DFT results

| crystal | space group | system | method | remark | result | lab value |
|---|---|---|---|---|---|---|
| ordered Cs1.5Rb0.5MnCl4 | P-3m1, #164 | - | r²SCAN+U+rVV10 | - | E(VB) − E(VB−1) in the spin channel of the valence-band maximum 0.00 eV | - |
| Pd8Al17Si4 | I4_1/a, #88 | - | r2SCAN | - | d_NN(Si–Si) 2.48 Å; Pd–Al nearest-neighbor distance 2.54 Å | - |
| RbZr2(PO4)3 | R-3c, #167 | Er substitutional on Zr (ErZr) | r²SCAN with HSE06 band edges | further charges may be stable; 4f levels left out | acceptor ionization energy (0/-) 1.49 eV; E_c − ε(0/-) 4.83 eV | - |
| CrVO3 | P1 | - | HSE06 | - | theoretical electronic band gap 2.52 eV | - |
| Ag2CuAsSe4 | I-4, #82 | - | r²SCAN+rVV10 | - | Ag 4d projected DOS at the Fermi level (states/eV per Ag atom) 0.005; Cu 3d projected DOS at the Fermi level (states/eV per Cu atom) 0.015; As 4s projected DOS at the Fermi level (states/eV per As atom) 0.001; As 4p projected DOS at the Fermi level (states/eV per As atom) 0.00; Se 4p projected DOS at the Fermi level (states/eV per Se atom) 0.012 | - |
| MoRh2Cu | Pmmn, #59 | - | r2SCAN | - | EFG V_zz (Mo) 2.37 ×10²¹ V/m²; Mo quadrupolar asymmetry parameter η_Q 0.55; magnitude of e²qQ/h at the Mo site 1.26 MHz; highest NQR transition frequency for Mo 0.359 MHz; EFG V_zz (Rh) -2.69 ×10²¹ V/m²; Rh quadrupolar asymmetry parameter η_Q 0.11 | - |
| Ta5W5Mo2 | C2/m | - | r2SCAN | - | average interband ε₂ between 800 and 2500 nm 42 | - |
| B2 YAu | - | - | vdW-DF-cx | - | V/N 22.5 Å³/atom | volume 22.54 Å³/atom (diffraction) |
| CaAl4S7 | Pmn2_1, #31 | Tb substitutional on Ca (TbCa), in the growth limit that most favours this defect | r²SCAN with HSE06 band edges | - | formation energy (charge +1, Fermi level at VBM) -2.05 eV; formation energy (charge 0, Fermi level at VBM) 1.50 eV; formation energy (charge -1, Fermi level at VBM) 5.44 eV | - |
| Fd-3m MgAl2O4(100) on I-4 ZnAl2Se4(100) | - | - | r²SCAN+rVV10 with HSE06 band edges | - | valence band offset E_v(MgAl2O4) − E_v(ZnAl2Se4) -2.72 eV; conduction band offset E_c(MgAl2O4) − E_c(ZnAl2Se4) 1.32 eV | - |
| Cr (110) on top of KCl (001) (rock salt structure) | - | - | r²SCAN+rVV10 with HSE06 band edges | - | n-SBH 1.53 eV | - |
| Lu2Cr2C3 | C2/m, #12 | biaxial ε_∥ = +1.6%, (100) plane | r2SCAN | - | maximum first-shell Lu–neighbour separation r_max 2.576 Å; out-of-plane strain normal to (100) -1.677 % | - |
| Mg3ZrRh4 | R-3m, #166 | - | r2SCAN | - | imaginary part of the interband dielectric function at 3 eV 12; imaginary part of the interband dielectric function at 5 eV 8.1 | - |
| Mg3BN3 | P4/mmm, #123 | - | r2SCAN | - | Pugh's ductility index (B/G) 2.08; speed of longitudinal sound waves 8.54 km/s; transverse elastic wave velocity v_t 4.62 km/s; v_m 5.16 km/s; Θ_D 698 K; minimum phonon thermal conductivity 2.0 W m-1 K-1 | - |
| alpha-FeP4 | - | C substitutional on P (CP), crystallographic site 4e, x/a = 0.49, y/b = 0.22, z/c = 0.97 | r²SCAN with HSE06 band edges | - | acceptor ionization energy (0/-) 0.78 eV; E_c − ε(0/-) 1.26 eV | - |
| cubic KH (110) grown on monoclinic Sb2AsS2 (20-1) | - | - | r²SCAN+rVV10 | - | work of interfacial separation 0.659 J m⁻²; shortest film–substrate distance 1.92 Å; interfacial dipole shift -2.19 eV | - |